Computed values

Task: estimate the HSE06 result for Zn2Sn3O8 (zinc tin oxide) (C2/m).
Answer: electronic permittivity 3.72, refractive index 1.93, birefringence 0.163, reflectance below the gap 0.101 and electronic polarisability 18.2 Å³ per formula unit

Task: estimate the HSE06 result for Na5PuO6 (sodium plutonium oxide) (C2/m).
Answer: electronic permittivity 3.10, refractive index 1.76, birefringence 0.027, reflectance below the gap 0.076 and electronic polarisability 15.0 Å³ per formula unit

Q: What does HSE06 give for iron(II) ultraphosphate (FeP4O11) (P-1)?
A: The electronic permittivity is 2.51, the refractive index is 1.58, the birefringence is 0.013, the reflectance below the gap is 0.051 and the electronic polarisability is 16.3 Å³ per formula unit.

Task: estimate the HSE06 result for BaSrYSbO6 (F-43m).
Answer: electronic permittivity 3.67, refractive index 1.92, birefringence 0.000, reflectance below the gap 0.099 and electronic polarisability 16.5 Å³ per formula unit

Q: What does r2SCAN give for zirconium germanate (ZrGeO4) (I4_1/amd)?
A: The electronic permittivity is 4.16, the ionic permittivity is 10.4, the refractive index is 2.04, the birefringence is 0.091, the reflectance below the gap is 0.117 and the electronic polarisability is 8.66 Å³ per formula unit.

Task: estimate the HSE06 result for Sb4O5Br2 (P21/c).
Answer: electronic permittivity 4.74, refractive index 2.18, birefringence 0.110, reflectance below the gap 0.137 and electronic polarisability 30.9 Å³ per formula unit

Q: What does r2SCAN give for KH2PO3S (Cm)?
A: The electronic permittivity is 2.62, the ionic permittivity is 3.20, the refractive index is 1.62, the birefringence is 0.089, the reflectance below the gap is 0.056 and the electronic polarisability is 9.62 Å³ per formula unit.

Q: What does r²SCAN+U and HSE06 give for La3MoO7 (lanthanum molybdenum oxide) (P2_12_12_1)?
A: The electronic permittivity is 4.52, the ionic permittivity is 23.3, the refractive index is 2.12, the birefringence is 0.067, the reflectance below the gap is 0.130 and the electronic polarisability is 21.2 Å³ per formula unit.

Q: What does r2SCAN give for chalcopyrite magnesium germanium arsenide?
A: The electronic permittivity is 10.0, the ionic permittivity is 2.09, the refractive index is 3.17, the birefringence is 0.146, the reflectance below the gap is 0.270 and the electronic polarisability is 17.7 Å³ per formula unit.

Task: estimate the r2SCAN result for yttrium orthoaluminate (YAlO3) (Pmc2_1).
Answer: electronic permittivity 3.70, ionic permittivity 9.66, refractive index 1.92, birefringence 0.046, reflectance below the gap 0.100 and electronic polarisability 6.19 Å³ per formula unit
In experiments on YAlO3 (Pnma), the refractive index is 1.97 (mean index) and the size of the birefringence is 0.017 (single crystal, at 589 nm). In experiments on YAlO3 (orthorhombic distorted perovskite (Pbnm), Pnma), the electronic permittivity is 3.7 (single crystal, along c, 300 K, spectroscopic ellipsometry).

Task: estimate the r2SCAN result for AuV3O9 (gold vanadium oxide) (C2/c).
Answer: electronic permittivity 4.48, ionic permittivity 3.50, refractive index 2.12, birefringence 0.252, reflectance below the gap 0.128 and electronic polarisability 27.5 Å³ per formula unit

Q: What does HSE06 give for cobalt carbodiimide (CoCN2) (P6_3/mmc)?
A: The electronic permittivity is 5.03, the refractive index is 2.24, the birefringence is 0.916, the reflectance below the gap is 0.147 and the electronic polarisability is 5.57 Å³ per formula unit.